Simulation summary

Compound & Space group & Case & experiment & Method & Remark & Result \\
\hline
Zn$_5$RuSc$_6$ & Cmmm & - & - & DFT-r2SCAN & - & PDOS(E$_F$) of scandium 3d orbitals per eV per atom of Sc 0.89; PDOS(E$_F$) of ruthenium 4d orbitals per eV per atom of Ru 0.23; PDOS(E$_F$) of zinc 3d orbitals per eV per atom of Zn 0.017 \\
Fm-3m KI(110) on R-3m KSmS2(0001), fit 3 & - & - & - & r2SCAN+rVV10 & - & ideal work of separation (W$_{sep}$) 0.383 J/m^2; minimum atom–atom distance between film and substrate 3.13 Å; interfacial dipole shift 2.63 eV \\
Cr$_2$F$_5$ & C2/c & - & - & r2SCAN+U & - & bulk modulus K 48 GPa \\
Co (111) [Fm$\bar{3}$m]/TiSi$_2$ (010) [Fddd] & - & - & - & r2SCAN+rVV10 & - & ideal work of separation (W$_{sep}$) 3.69 J/m^2; minimum atom–atom distance between film and substrate 2.22 Å; interfacial contact potential 0.709 eV \\
Al$_4$GaTi$_5$ & P4/mmm & - & - & DFT-r2SCAN & - & aluminum 3p occupation number per atom 2.4; occupied Al 3p band center relative to the Fermi level -2.98 eV \\
MgZn2-type Re$_2$Sc & - & - & - & DFT-r2SCAN & - & Bader partial charge averaged over Sc sites 1.60 e; Bader partial charge averaged over Re sites -0.80 e \\
ZrO$_2$ & P4$_2$/nmc & -2% uniaxial strain along [001] & unstrained ZrO2 (P42/nmc): thermal conductivity = 2.3 W/(m K) (TZP ceramic); unstrained ZrO2 (tetragonal, P42/nmc): thermal conductivity = 2.5 W/(m K) (ceramic, 293 K, Y2O3-stabilised (Y-TZP)) & DFT-r2SCAN & - & lowest zone-centre optic mode frequency (negative when imaginary) 118.9 cm-1; lattice thermal conductivity at room temperature, averaged over x, y and z 6.577 W/mK; phonon thermal conductivity perpendicular to the c-axis at room temperature 7.266 W/mK; κ$_L$ along the c axis at room temperature 5.199 W/mK; isotopically pure lattice thermal conductivity κ$_{pure}$ at room temperature, averaged over x, y and z 6.604 W/mK \\
Ga$_2$Ag$_{13}$ & P$\bar{1}$ & - & - & DFT-r2SCAN & - & EFG V$_{zz}$ (Ga) -1.42 ×10²¹ V/m²; EFG asymmetry parameter η at the Ga site 0.79; modulus of the gallium nuclear quadrupole coupling e²Qq/h 5.88 MHz; highest nuclear quadrupole resonance frequency of gallium 3.23 MHz \\
Hf2PtNiGe2 & P-4m2 & - & - & DFT-PBEsol & - & calculated bandgap energy 0.3 eV \\
ZrN (100) [Fm$\bar{3}$m]/MgAu (100) [Pm$\bar{3}$m] & - & - & - & r2SCAN+rVV10 & - & ideal work of separation (W$_{sep}$) 2.18 J/m^2; minimum atom–atom distance between film and substrate 2.16 Å; interfacial contact potential -1.33 eV \\
BiScO$_3$ & Cc & +1.5% uniaxial strain along [001], other dimensions held & - & DFT-r2SCAN & - & conduction-band effective mass 0.53 m0 \\
Ba7Ru4O15Br2 & R-3m & 99Ru Mössbauer spectrum & - & DFT-r2SCAN & - & average isomer shift relative to Ru metal -0.13 mm/s \\
C$_{15}$H$_{14}$ClN$_5$O$_4$ & C2/c & - & - & r2SCAN+rVV10 shifted to the HSE06 gap & - & n$_∞$ 1.86; optical dielectric constant 3.46; refractive index at 589 nm 1.95; birefringence in the long-wavelength limit 0.498; refractive-index anisotropy at 589 nm 0.599; V-number 12 \\
Zr2CO2 & P21/m & - & - & r2SCAN+rVV10 & - & formation enthalpy -2.6 eV per atom \\
Rb2AuH3 & C2/c & - & - & DFT-r2SCAN & - & formation enthalpy -0.2 eV per atom \\
HfGa$_2$MgO$_6$ & R3 & zinc dopant on a magnesium site (ZnMg), 1 in 4 & - & DFT-HSE06 & - & calculated max. energy gap near E$_F$ 5.211 eV; calculated energy gap between occupied and unoccupied states 5.211 eV \\
IrBa$_3$O$_5$ & P42$_1$2 & - & - & DFT-r2SCAN & - & formation enthalpy -2.3 eV per atom \\
La6Sb2AsTe3 & P-1 & - & - & DFT-PBEsol & - & near-Fermi-level density of states (DOS, window half-width ≈ 0.4 eV) 0.451 states/eV per atom \\
SnIn$_4$Se$_8$ & R3m & - & - & DFT-PBEsol & - & V/N 27 Å³/atom \\
Sn3As4 & P-43m & at 600 K & - & r2SCAN+rVV10 & - & 50% thermal conductivity accumulation frequency at 100 nm grain size 47 cm-1; 90% thermal conductivity accumulation frequency at 100 nm grain size 103 cm-1 \\
cubic Laves phase Cr$_2$Nb & - & - & volume = 14.13 Å³/atom (diffraction) & revPBE+D3 & - & V/N 13 Å³/atom \\
InAlTe2 & Cm & - & - & rVV10 & without LO-TO splitting & highest phonon wavenumber at q = 0 (without LO–TO splitting) 327 cm-1 \\
CoY$_2$Ge$_3$ & Cm & - & - & DFT-r2SCAN & - & EFG V$_{zz}$ (Co) -3.17 ×10²¹ V/m²; EFG asymmetry parameter η at the Co site 0.91; modulus of the cobalt nuclear quadrupole coupling e²Qq/h 32.2 MHz; highest nuclear quadrupole resonance frequency of cobalt 6.29 MHz \\
SrTe2 & I4/mcm & - & - & r2SCANh & - & net magnetization 0.0 μB per atom \\